DFT results

InGa3SbAs3 (space group Pm) / GGA-PBEsol / Hill shear modulus 31.11 GPa / E_VRH 79.24 GPa / Poisson's ratio νH in the Hill approximation 0.274 / Vickers hardness HV from an empirical formula 4.698 GPa / longitudinal wave velocity of the polycrystalline aggregate 4.272 km s⁻¹ / transverse acoustic velocity vT in polycrystalline form 2.385 km s⁻¹
monoclinic AgCuTiTe₃ (silver copper titanium telluride) (space group No. 12) / r²SCAN+rVV10 / titanium electric field gradient (Vzz) -3.22 ×10²¹ V/m² / electric field gradient asymmetry η at the titanium nucleus 0.12 / absolute value of eQV_zz/h at the titanium nucleus 19.2 MHz / highest ν_NQR(Ti) 4.11 MHz
monoclinic C₈H₁₂Cl₂O₄ (space group No. 14) / r²SCAN+rVV10 / energy above the hull (EAH) 205 meV per atom / atomization energy per atom 4.43 eV/atom / density 1.59 g/cm³
rhombohedral La₂Se₃O₁₂ (space group No. 167) / r²SCAN / highest polar LO phonon frequency 976 1/cm
Sr4Ru2CoNiSi4 (space group I-42m) / HSE12s / theoretical band-gap energy 0.00 eV
orthorhombic CeBaO₂I (space group No. 63) / HSE06 / theoretical lowest direct bandgap 2.56 eV
orthorhombic Sr₂PbGe₂ (strontium lead germanide) (space group No. 65) / rev-vdW-DF2 / mean density of states in a window of roughly ±0.2 eV centred on EF 0.398 states/eV per atom
Bi2O2(SO4) (space group C2/c), interstitial H, in the growth that favours it most / r²SCAN with HSE06 band edges / energy of defect formation with the Fermi level at the gap centre 0.89 eV
SrPd2GeSi (space group I4mm) / r²SCAN / elastic constant C11 156 GPa / elastic constant C12 49.9 GPa / elastic constant C13 71.3 GPa / elastic constant C33 127 GPa / elastic constant C44 50.4 GPa / elastic constant C66 31.2 GPa
monoclinic K₂Ag₂HgCl₆ (potassium silver mercury chloride) (space group No. 12) / r²SCAN+rVV10 / average volume of potassium atoms by Bader partitioning 20.3 Å^3 / average volume of silver atoms by Bader partitioning 20.7 Å^3 / average volume of mercury atoms by Bader partitioning 21.0 Å^3 / average volume of chlorine atoms by Bader partitioning 29.9 Å^3
Ag4PbMg13In2Te20 (space group I-4) / r²SCAN+rVV10 / average volume per atom 33.5 Å³/atom
orthorhombic Ag₂PdSe₂ (silver palladium selenide) (space group No. 71) / GGA-PBEsol / E_form -0.05 eV/atom
fluorite-type HgF₂ / RPA@r²SCAN (remark: doubtful: it includes the strain energy of another functional's geometry) / E_form -1.49 eV/atom [measured: formation enthalpy -422.6 kJ/mol, or -1.46 eV/atom (fluorite (C1), 298.15 K)]
monoclinic BaCO3 (space group P21/m), at 8 GPa / GGA-PBEsol / lowest ω_opt(Γ) (< 0 if imaginary) 103.2 1/cm / relative permittivity εr (electronic contribution, averaged over directions) 3.522 / directionally averaged long-wavelength refractive index 1.877 [measured: BaCO3 (aragonite type, Pnma) at ambient pressure: refractive index 1.62 (average over the principal directions)]
tetragonal BaPt₂Al₉ intermetallic (space group No. 141) / r²SCAN / E_form -0.55 eV/atom
monoclinic TlOH (space group No. 4) / r²SCAN+rVV10 shifted to the HSE06 gap / theoretical offset of the absorption onset above the band gap 1.15 eV / direct absorption edge (α = 10 μm⁻¹) 3.02 eV / direct optical absorption coefficient α at λ = 589 nm 0.00 per μm / ideal solar conversion efficiency of a 0.5 micron thick PV cell without phonon-assisted absorption 2.6 %
CaZn2Sb2 (space group P-3m1) / GW (G₀W₀@HSE06) / theoretical lowest direct bandgap 0.68 eV / QP weight at the VBM 0.79 / quasiparticle renormalization factor Z at the CBM 0.79 [measured: band gap 0.26 eV (polycrystal, thermal gap from the Seebeck maximum)]
monoclinic Cs₆Fe₂O₅ (cesium iron oxide) (space group No. 12) / r²SCAN+U+rVV10 / elastic shear modulus 11.4 GPa / E-modulus 30.8 GPa / Poisson coefficient 0.35 / density 5.04 g/cm³ / bulk modulus B 32.7 GPa / A^U 2.8
tetragonal Mn₂FeCo intermetallic (space group No. 119) / HSE06 / mean density of states in a window of roughly ±0.2 eV centred on EF 0.309 states/eV per atom / spin polarization P close to the Fermi level -35.53 % / largest local spin magnetic moment μ_spin 3.604 μ_B
monoclinic Mg₂RhSi₂ (magnesium rhodium silicide) (space group No. 12) / r²SCAN / Fermi-level DOS projected onto Rh 4d orbitals (per eV per Rh atom) 0.32 / Fermi-level DOS projected onto Si 3p orbitals (per eV per Si atom) 0.34
tetragonal Y₂ScAuO (yttrium scandium gold oxide) (space group No. 123) / r²SCAN / elastic constant C11 189 GPa / elastic constant C12 37.8 GPa / elastic constant C13 77.4 GPa / elastic constant C33 186 GPa / elastic constant C44 54.7 GPa / elastic constant C66 58.4 GPa
monoclinic Hg₄BiS₂Cl₅ (space group No. 4) / r²SCAN+rVV10 / elastic constant C44 8.1 GPa / elastic constant C55 9.3 GPa / elastic constant C66 9.4 GPa / elastic constant C15 3.1 GPa / elastic constant C25 0.2 GPa / elastic constant C35 2.1 GPa
orthorhombic V₃W₂Mo intermetallic (space group No. 65) / r²SCAN / imaginary part of the interband dielectric function at 0.5 eV 59 / imaginary part of the interband dielectric function at 0.75 eV 31 / imaginary part of the interband dielectric function at 1 eV 30 / imaginary part of the interband dielectric function at 1.25 eV 30 / imaginary part of the interband dielectric function at 1.5 eV 31 / imaginary part of the interband dielectric function at 2 eV 25
NbIr on Si(001) / r²SCAN / interfacial energy 0.21 J m-2
cubic ZrO₂(111)/Ge(111) / r²SCAN+rVV10 with HSE06 band edges / valence band lineup (film measured from the substrate) -3.53 eV / conduction band lineup (film measured from the substrate) 0.80 eV [measured: the interface of Ge with ZrO2: valence band offset 3.36 eV (Ge's edge is the higher, film, X-ray photoemission spectroscopy), conduction band offset 1.79 eV (ZrO2's edge is the higher, PLD film, XPS)]
monoclinic SrGaTaO₅ (strontium gallium tantalum oxide) (space group No. 15), Fe_{Ta} / r²SCAN with HSE06 band edges / zero-phonon line energy E_ZPL for capture of an electron by the defect with charge -1 2.79 eV / reorganization energy for electron capture by the q = -1 defect 1.11 eV / mean phonon energy ħω for electron capture at q = -1 83 meV / lower bound on the Huang–Rhys factor S for electron capture in charge state -1 13.3 / photoluminescence peak energy for radiative recombination of a conduction-band electron with the defect in charge state -1 1.68 eV
orthorhombic La₂Cu₂Au₃ intermetallic (space group No. 63) / r²SCAN / bare intraband plasma frequency ħω_p 3.45 eV / minimum unscreened plasma energy over polarizations 2.97 eV / lowest bulk plasmon energy 10.53 eV / −Re(ε)/Im(ε) at a wavelength of 633 nm 0.45 / total solar absorptance of an opaque surface 39 % / T_vis of a 10 nm film 35 %
tetragonal Ca₃SnSe₄ (calcium tin selenide) (space group No. 123) / r²SCAN+rVV10 / lattice vibrational free energy at 50 K 24 meV per atom / lattice vibrational free energy at 100 K 20 meV per atom / lattice vibrational free energy at 200 K -3 meV per atom / lattice vibrational free energy at 298 K -38 meV per atom / lattice vibrational free energy at 600 K -187 meV per atom / lattice vibrational free energy at 1000 K -444 meV per atom
LiNpICl4 (space group C2/m) / r²SCAN+rVV10 shifted to the HSE06 gap / principal refractive index at 589 nm approximately along b* 1.93 / refractive index (589 nm, nearly ⊥ bc plane) 1.97 / principal index of refraction at λ = 589 nm with vibration direction 4° from c 2.07
Sc3AlO6 (space group R-3), electrons / r²SCAN with spin–orbit coupling / S at carrier concentration 1e+18 cm⁻³ and T = 600 K -787 μV/K / S at carrier concentration 1e+19 cm⁻³ and T = 600 K -589 μV/K / S at carrier concentration 1e+20 cm⁻³ and T = 600 K -393 μV/K / S at carrier concentration 1e+21 cm⁻³ and T = 600 K -209 μV/K
tetragonal CoGaAlO₄ (cobalt gallium aluminum oxide) (space group No. 91) / r²SCAN+U / ΔE to next VB (same spin) 0.00 eV
Mg3Ag2Al7 (space group R-3m) / r²SCAN / density of states at the Fermi level 0.32 per eV per atom